compound	space group	measured	theory	average volume per atom [A^3/atom]
Cu<sub>3</sub>GeS<sub>4</sub>	I-42m	Cu3GeS4 (C2/c): volume = 28.57 Å³/atom (296 K, diffraction)	r2SCAN meta-GGA	18
Tl4CaPu3O12	Im-3m	-	r²SCAN+U	16
Cs2CuHgBr5	Cmc21	-	r²SCAN+rVV10	35
ordered W<sub>0.25</sub>Mo<sub>0.75</sub>	Immm	-	PET-MAD-S 1.6 (machine-learned potential)	16